Electron affinity
- zinc: no stable anion
- yttrium: 0.31 eV